r2SCAN meta-GGA run on monoclinic NaBe2GaF8 in C2/m finished: computed bandgap energy = 6.61 eV
HISS+SOC run on tetragonal PtTe(101) in P4_2/mmc, t_film = 6.8 Å finished: computed bandgap energy = 0.00 eV [measured: bulk PtTe (R-3m): band gap 0 eV (a metal, no gap)]
r2SCAN+rVV10 run on monoclinic RbFeSe2 in C2/c finished: computed bandgap energy = 1.09 eV
GW (G0W0 from HSE06) run on CuPt-ordered GaAlAs2 in R3m, (0001)-plane biaxial strain: -1.5% finished: computed bandgap energy = 2.00 eV